The electron affinity of yttrium (Y) is 0.31 eV.

The measured electron affinity of lutetium (Lu) is 0.24 eV.

What is the electron affinity of magnesium (Mg)? It is zero or negative, since the atom doesn't bind an extra electron.

The electron affinity of chromium (Cr) is 0.68 eV.

The element vanadium (V) has an electron affinity of 0.53 eV.

The electron affinity of scandium (Sc) is 0.18 eV.